Laboratory data

## Dy (hcp, P63/mmc, 2 atoms per cell)
Measured results
cell volume V: 62.38 Å³, or 31.19 Å³ per atom

## ErCoGa5 (HoCoGa5 type, P4/mmm, 7 atoms per cell)
Measured results
cell volume V: 118.1 Å³, or 16.87 Å³ per atom

## MgCO3 (magnesite, R-3c, hexagonal axes, 30 atoms per cell)
Measured results
cell volume V: 277.1 Å³, or 9.24 Å³ per atom

## PuCo2 (Fd-3m, 24 atoms per cell, X-ray diffraction)
Measured results
cell volume V: 355 Å³, or 14.79 Å³ per atom